Calculated properties

K3SbO4 (#121) by PBE → volume 22.8 Å³/atom
Rb3InO3 (#176) by r²SCAN+rVV10 → volume 24.1 Å³/atom
KInSe2 (I-42d) by r2SCAN → volume 32.7 Å³/atom; vs experiment: KInSe2 (C2/c): volume 31.17 Å³/atom (diffraction)
Y2RuGa3 (Cmcm) by r2SCAN → volume 18.6 Å³/atom
A15 V3Ge (Pm-3n), -1.5% biaxial strain in the (001) plane by PET-OMAD-S (machine-learned potential) → volume 12.8 Å³/atom; vs experiment: unstrained V3Ge (Pm-3n): volume 13.48 Å³/atom (diffraction)
CuFeSe2 (#42) by r2SCAN → volume 21.1 Å³/atom; vs experiment: CuFeSe2 (P-42c): volume 21.12 Å³/atom (diffraction)
NaHgSb (#186) by r²SCAN+rVV10 → volume 25.6 Å³/atom
CsKPa2Se6 (#225) by r²SCAN+rVV10 → volume 32.9 Å³/atom
TiSiC2 (P-4m2) by PET-MAD-S 1.6 (machine-learned potential) → volume 11.7 Å³/atom
Ba2OSe (#59) by r2SCAN → volume 29.7 Å³/atom
Bi2O3 (#164) by r2SCAN → volume 15.3 Å³/atom; vs experiment: Bi2O3 (P-421c): volume 16.88 Å³/atom (diffraction)
cubic CsHgCl3 by r2SCAN → volume 30.2 Å³/atom; vs experiment: volume 32.20 Å³/atom (diffraction)
AlB2-type VB2 (P6/mmm) by r2SCAN → volume 7.8 Å³/atom; vs experiment: volume 7.93 Å³/atom (295 K, diffraction)
AgPb3SbTe5 (R3m) by r²SCAN+rVV10 → volume 31.7 Å³/atom
NaCrF4 (P21/c) by r2SCAN → volume 12.4 Å³/atom
Li2ZnGe (#216) by PET-OMat-S (machine-learned potential) → volume 14.6 Å³/atom; vs experiment: volume 14.28 Å³/atom (diffraction)
TiWC (#156) by PBE → volume 12.6 Å³/atom
SrSnBi2 (#123) by r2SCAN → volume 31.2 Å³/atom
PrRe4Si2 (#58) by PBE → volume 16.7 Å³/atom
Co2Ni2Cu4Al7 (P3m1), -1.2% biaxial strain in the (0001) plane by MACE-MPA-0 (machine-learned potential) → volume 13.9 Å³/atom
LiAl2 (#141) by r2SCAN → volume 16.1 Å³/atom
Zr9Pt11 (#87) by r2SCAN → volume 18.5 Å³/atom; vs experiment: volume 18.26 Å³/atom (diffraction)
K2Ni(CO3)2 (C2/m) by PBE → volume 15.9 Å³/atom
Ba2BiSb2 (Immm) by PBE → volume 37.5 Å³/atom; vs experiment: volume 36.55 Å³/atom (293 K, diffraction)